DFT results

DFT-r2SCAN predicts that Cd2B2O5 (P-1) has a bulk modulus K of 110 GPa.
PET-MAD-S 1.6 (machine-learned potential) predicts that hexagonal zinc monoselenide has an average lattice thermal conductivity at 300 K of 19.04 W/mK, a lattice thermal conductivity perpendicular to the c axis at 300 K of 18.80 W/mK, a c-axis component of the lattice thermal conductivity tensor at 300 K of 19.52 W/mK and a directionally averaged lattice thermal conductivity at 300 K without isotope scattering of 20.25 W/mK. Experiment gives ZnSe (F-43m) a thermal conductivity of 18 W/(m K) (polycrystal, CVD) and a thermal conductivity of 19 W/(m K) (300 K). Experiment gives ZnSe (sphalerite, F-43m) a thermal conductivity of 19 W/(m K).
DFT-r2SCAN predicts that Sn2AlLiAs4 (Pc) has a theoretical Eg (direct) of 1.02 eV.
DFT-r2SCAN gives FeCuSeS (C222) a mass density of 4.66 g cm⁻³, an energy relative to the most stable decomposition products of 79 meV/atom and an energy of cohesion of 3.90 eV per atom.
DFT-PBEsol gives antifluorite dipotassium selenide a Poisson's ratio (Hill) of 0.285, a speed of sound (longitudinal, polycrystalline) of 3.516 km s⁻¹, a transverse sound velocity vt of the polycrystalline aggregate of 1.928 km s⁻¹ and a Debye temperature from elastic constants of 192.3 K.
DFT-r2SCAN predicts that SnSi3 (Fmm2) has a distance from Si to its farthest first-shell neighbor of 2.627 Å.
DFT-PBE gives Be3Os2Co (P63/mmc) a mass density of 12.84 g cm⁻³, an energy of cohesion of 5.77 eV per atom and a N(EF) of 0.51 per eV per atom.
DFT-r2SCAN predicts that Pt4RhCe2Si3 (P4/nmm) has a formation energy from the elements of -1.12 eV per atom.
HSE06@PBE predicts that GaYN2 (P-4m2) (+0.75% biaxial strain in the (110) plane) has a theoretical Eg^dir of 2.935 eV.
r2SCAN linear response gives CrSrO2 (P4/mmm) (transition: Néel) a linear-response Curie–Weiss temperature ΘCW of -999 K, a magnon bandwidth from linear-response theory of 134 meV and a spin-wave velocity vsw from linear-response theory of 56.0 km s⁻¹.
PBEsol+DMFT at 600 K with a fixed double counting predicts that Ni3Bi2S2 (I213) (double counting: fixed, kelvin: 600) has a magnetic-ion contribution to the states at the poorer edge of the DMFT gap (0 if there is no gap or a wide band sets it) of 0.0 %.
r2SCAN, of the electrons alone, at long wavelengths gives NaBeBO3 (Cc) an optical birefringence of 0.060 and a refraction index of 1.489.
DFT-r2SCAN predicts that Li3Pd2Pt (P-62m) has a formation energy from the elements of -0.49 eV per atom.
DFT-PBEsol predicts that rock-salt CaSe (Fm-3m) (+0.75% uniaxial strain along [001]) has a hole effective mass (harmonic mean over directions) of 0.378 m_0, an isotropic shear modulus μ (Hill approximation) of 34.42 GPa, a polycrystalline Young's modulus (Hill) of 84.32 GPa, a total energy per atom referenced to zero strain of 0.453 meV/atom and a σ (uniaxial, tension positive) of 0.810 GPa.
DFT-r2SCAN predicts that Li5Mg2B3N6 (P3m1) has a mass density of 1.98 g cm⁻³, an energy relative to the most stable decomposition products of 34 meV/atom and an energy of cohesion of 4.66 eV per atom.
r2SCAN+rVV10 gives Ca4Rb3Cs5Cl16 (Pmc21) a mass density of 2.85 g cm⁻³, an energy relative to the most stable decomposition products of 29 meV/atom and an energy of cohesion of 3.84 eV per atom.
r2SCAN+rVV10 gives RuMnO3 (P-1) a largest atomic magnetic moment of 3.24 μB and a saturation magnetic polarisation Js of 0.00 T.
DFT-HSE06 predicts that MoTl2SiF6 (Fm-3m) has an average volume per atom of 18.9 A^3/atom.
DFT-r2SCAN predicts that Sm4O4S3 (Amm2) has a mass density of 6.34 g cm⁻³ and an energy relative to the most stable decomposition products of 17 meV/atom.
DFT-r2SCAN predicts that a (103)-oriented Ru2ThGe2 surface (I4/mmm) has a specific surface energy of 1.53 J/m^2.
diffusion Monte Carlo on cohesion (with LDA's fixed nodes) predicts that BrF10Cl (Cm) has a DMC atomization energy per atom of 1.58 eV per atom.
r2SCAN+rVV10 predicts that PdCuBa2O4 (C2/m) has a formation energy from the elements of -1.88 eV per atom.
r2SCAN+rVV10 gives MnS2O7 (C2) an average volume per atom of 12.7 A^3/atom.
DFT-PBEsol gives LaSr2N2 (R-3m) a magnetization M of 0.00 μ_B/atom.